{"compound": "BaSe2", "space_group": "C2/c", "system": "(111) surface, ending in Se over Ba, Se and Se, from the bulk band edges", "method": "HSE06", "E_vac − E_VBM [eV]": 5.05}
{"compound": "sulvanite-type Cu3NbSe4(110)", "system": "top layer a half-occupied layer of Cu2Se2, then CuNbSe2, from the bulk band edges", "method": "HSE06", "E_vac − E_VBM [eV]": 5.29}
{"compound": "Ta3N5(110)", "space_group": "Cmcm, no. 63", "expt.": "Ta3N5 (orthorhombic, Cmcm): surface ionisation energy 6.2 eV (nanostructure, UPS)", "method": "r2SCAN", "E_vac − E_VBM [eV]": 5.71}
{"compound": "Cs2Rb2OAt2", "space_group": "I4/mmm", "system": "(100) surface, 14.2 Å film", "method": "r2SCAN", "E_vac − E_VBM [eV]": 2.69}
{"compound": "CuMgSi2O6(110)", "space_group": "P2_1/c, no. 14", "method": "r2SCAN", "E_vac − E_VBM [eV]": 6.70}
{"compound": "La3MoN5(100)", "space_group": "I4/mcm, no. 140", "system": "top layer La, then 2 N, from the bulk band edges", "method": "HSE06", "E_vac − E_VBM [eV]": 2.13}
{"compound": "BaAgScSe2S(130)", "space_group": "Cmcm, no. 63", "system": "top layer Ag, then BaS, from the bulk band edges", "method": "r2SCAN", "E_vac − E_VBM [eV]": 4.30}
{"compound": "RaGa2Br6", "space_group": "R3", "system": "sheet, 4 layers", "method": "rev-vdW-DF2", "remark": "doubtful", "E_vac − E_VBM [eV]": 6.87}
{"compound": "MgZn2S2Te(100)", "space_group": "Imm2, no. 44", "system": "10.0 Å slab", "method": "LDA", "E_vac − E_VBM [eV]": 5.41}
{"compound": "V(CO3)2(10-4)", "space_group": "P2_1/c, no. 14", "system": "top layer O, then O and O, from the bulk band edges", "method": "r2SCAN+U", "E_vac − E_VBM [eV]": 8.05}
{"compound": "NbS2H", "system": "isolated sheet, bilayer, 0° twist, S atop S", "method": "r2SCAN+D3(BJ)", "E_vac − E_VBM [eV]": 6.67}
{"compound": "GaRuO4(001)", "space_group": "P2_1/c, no. 14", "system": "top layer 2 O, then GaRu, from the bulk band edges", "method": "r2SCAN", "E_vac − E_VBM [eV]": 6.55}